Computed values

Na2BrI [R-3m] (P2/m order with 50% unlike pairs) was studied in DFT-HSE06, where its cell length a equals 4.407 angstrom, its c lattice constant equals 21.59 angstrom, its mass per unit volume equals 3.469 g/cc and its mean distance to the closest neighbouring atom equals 3.080 angstrom. As measured, InNbO4 (P2/c) has a = 4.843, b = 5.771, c = 5.149 Å (powder X-ray diffraction at ambient conditions, on the paper's own axes). indium niobate (InNbO4) [P2/c] (uniaxial strain ε = +0.5% along [010]) was studied in DFT-r2SCAN, where its cell length a equals 4.851 angstrom, its b lattice parameter equals 5.833 angstrom, its c lattice constant equals 5.154 angstrom, its mass per unit volume equals 6.190 g/cc, its mean distance to the closest neighbouring atom equals 1.956 angstrom and its minimum first-shell distance around Nb equals 1.885 angstrom.